Calculated properties

film of IrO2(101) (P42/mnm) on Ba2ZnO3(001) (C2/c)
functional: r²SCAN+rVV10 with HSE06 band edges
remark: this method failed a lab check: a barrier's change between two metals on one substrate
Schottky barrier Φn: 2.72 eV
Schottky barrier Φp: 1.75 eV

EuMnO3 in Pnma
functional: rVV10
a: 5.478 Å
unit-cell parameter b: 7.704 Å
c-axis lattice parameter: 5.448 Å
measured: a = 5.866, b = 7.448, c = 5.34 Å (diffraction, on the paper's own axes)

tetragonal KTl(CN)4(100) in I41/a
functional: r²SCAN+rVV10
surface energy: 0.17 J/m²

tetragonal MgAl2Te4 in I-4
functional: a fit to the RPA's screening (on r²SCAN's bands)
inverse screening length: 1.12 Å⁻¹

orthorhombic BaSrY4O8 in Pmc21
functional: r2SCAN
wavenumber ν̃ of the most intense IR line: 262 1/cm
band strength A of the most intense IR absorption: 3673 km/mol
summed IR intensity ΣI_IR: 11630 km/mol
largest ωLO among the polar modes: 632 1/cm

Ga3Te2S in Cm, (010) surface
functional: r²SCAN+rVV10
surface energy: 0.74 J/m²

orthorhombic Ca2GeO4 in Ama2
functional: rigid-ion Morse (force field)
incompressibility: 77 GPa

tetragonal Fe4Ni5 in I4/mmm, double counting: fixed, bands: pbesol, kelvin: 600
functional: PBEsol+DMFT at 600 K with a fixed double counting, paramagnetic
PM-state E_gap (DMFT): 0.0 eV
maximum persistent local magnetic moment along one axis in the paramagnetic state (DMFT): 2.26 Bohr magnetons
largest single-axis instantaneous local moment from dynamical mean-field theory: 2.60 Bohr magnetons

tetragonal SrLa2Ag2 in P4/mbm
functional: r2SCAN
worst-axis resistivity scaling figure of merit ρ0 × λ: 21.5 ×10⁻¹⁶ Ω m²

orthorhombic CaWON2 in Pmc21
functional: r2SCAN
valence-band separation Ev1 − Ev2: 0.00 eV

popovite (Cu5O2(AsO4)2)
functional: Boltzmann equation in r²SCAN+U
coherence fraction κC/κL at room temperature (r2SCAN+U, BTE): 17.49 %
average frequency-normalised phonon broadening at room temperature from r2SCAN+U Boltzmann transport calculations: 3.86 %

tetragonal CsMnP in P4/nmm, at 600 K
functional: r²SCAN+rVV10
frequency at 50% cumulative lattice thermal conductivity: 42 1/cm
frequency at 90% cumulative lattice thermal conductivity: 153 1/cm

Rh8Cu in I4/mmm, (110) surface, 11.3 Å film
functional: r²SCAN+D3(BJ)
calculated band-gap energy: 0.00 eV

tetragonal FeRh2Cu in P4/mmm
functional: r2SCAN
electronic density of states at the Fermi level N(EF): 0.73 per eV per atom

rhombohedral YSc2ZrN4 in R3m
functional: r2SCAN
CIE L*: 43
a* value: -11
CIELAB b*: -22
C* (CIELAB color): 24

monoclinic BaNb2N4 in Cc
functional: HSE06
calculated band-gap energy: 3.17 eV

cubic Mn2Al3 in P4132, isolated Au solute atom
functional: r2SCAN
remark: it replaces Al; with a chemical potential of -0.16 eV for the replaced atom
solution energy referenced to the solute's elemental chemical potential: -0.51 eV

Pd2Au6Sn in P42/mnm
functional: r2SCAN
occupation n_4d per Pd atom: 9.4
barycentre of the filled part of the Pd 4d band referenced to the Fermi energy: -2.77 eV
occupation n_5d per Au atom: 9.7
barycentre of the filled part of the Au 5d band referenced to the Fermi energy: -4.42 eV
occupation n_5s per Sn atom: 1.5
barycentre of the filled part of the Sn 5s band referenced to the Fermi energy: -7.98 eV

rhombohedral Cd2Mg5Se7 in R3m
functional: MACE-MPA-0+D3(BJ) (machine-learned potential)
heat of formation: -1.05 eV per atom

monoclinic Ca2Y3Pt2 in C2/m
functional: r2SCAN
incompressibility: 47 GPa

tetragonal CO2 in P42/mnm, at 2 GPa
functional: r²SCAN+D3(BJ)
remark: without LO-TO splitting
highest Γ-point phonon frequency: 2375 1/cm
measured: CO2 (alpha-CO2 (cubic), Pa-3): highest zone-centre phonon 2344 cm⁻¹ (film, 65 K, infrared transmission spectroscopy)

orthorhombic Ba2InGaO5(011) in Imma, outermost layer a half layer of In, subsurface O
functional: r2SCAN
outward relaxation of surface In atoms relative to the slab center: -0.57 Å

monoclinic AgVCl5 in C2/c
functional: r²SCAN+U+rVV10
formation energy relative to the convex hull: 97 meV atom⁻¹
calculated density: 2.75 g/cm^3

SrY2Si3O10 in P-1
functional: r2SCAN
average on-site IFC (Sr): 118 N/m
average on-site IFC (Y): 232 N/m
average on-site IFC (Si): 741 N/m
average on-site IFC (O): 301 N/m

monoclinic Gd3Si2S8At in C2/c
functional: r2SCAN
occupation n_6p per At atom: 5.2
astatine 6p band centre (filled states only, valence band top at zero): -1.00 eV

monoclinic CaMnF6(010) in C2/m, 5.7 Å film
functional: HSE06
surface energy: 0.49 J/m²

triclinic Mn2Fe3Sn(PO4)6 in P1
functional: r²SCAN+U
dNN(P–O): 1.51 Å
dNN(Fe–O): 1.91 Å
dNN(Sn–O): 1.97 Å
dNN(Mn–O): 2.08 Å

FeScO3 in Pnma
functional: r2SCAN
antiferromagnetic ordering temperature: 599 K
mean-field critical temperature: 832 K
Weiss temperature: -785 K
magnon band width: 96 meV
maximum magnon velocity v_max: 33 km s⁻¹
minimum spin-wave velocity: 27 km s⁻¹
measured: FeScO3 (R3c): Néel temperature 545 K

monoclinic BiSb3Te3S3 in Cm, electron transport
functional: r²SCAN+SOC
remark: The undoped crystal's own electrons and holes change the coefficient by 10 μV/K or more up to 10¹⁹ per cm³ at 600 K and up to 10¹⁹ at 900 K, and the second set's often at heavier doping and lower temperature too. Those values hang on the gap, and on giving electrons and holes the same relaxation time. r2SCAN usually makes a gap too narrow. HSE06 gives these bands a gap of 0.27 eV
thermopower S with 1e+18 carriers/cm³ at 900 K: -36 μV/K
thermopower S with 1e+19 carriers/cm³ at 900 K: -145 μV/K
thermopower S with 1e+20 carriers/cm³ at 900 K: -149 μV/K

Hf2TaIn in P4/mmm
functional: PET-OMat-S (machine-learned potential)
lowest optical-branch frequency at the BZ center (negative for an imaginary mode): 104.2 1/cm

hexagonal Y8Pd in P-62m
functional: r2SCAN
a: 9.208 Å
c-axis lattice parameter: 3.742 Å
calculated density: 4.942 g/cm^3
average nearest-neighbor distance: 3.186 Å
shortest bond length from Y to its first coordination sphere: 2.923 Å
maximum first-shell Y–neighbour separation r_max: 3.831 Å

tetragonal Y2Sc6O in I4/mmm
functional: r2SCAN
avg. Bader charge (Y): 0.31 e
avg. Bader charge (Sc): 0.17 e
avg. Bader charge (O): -1.61 e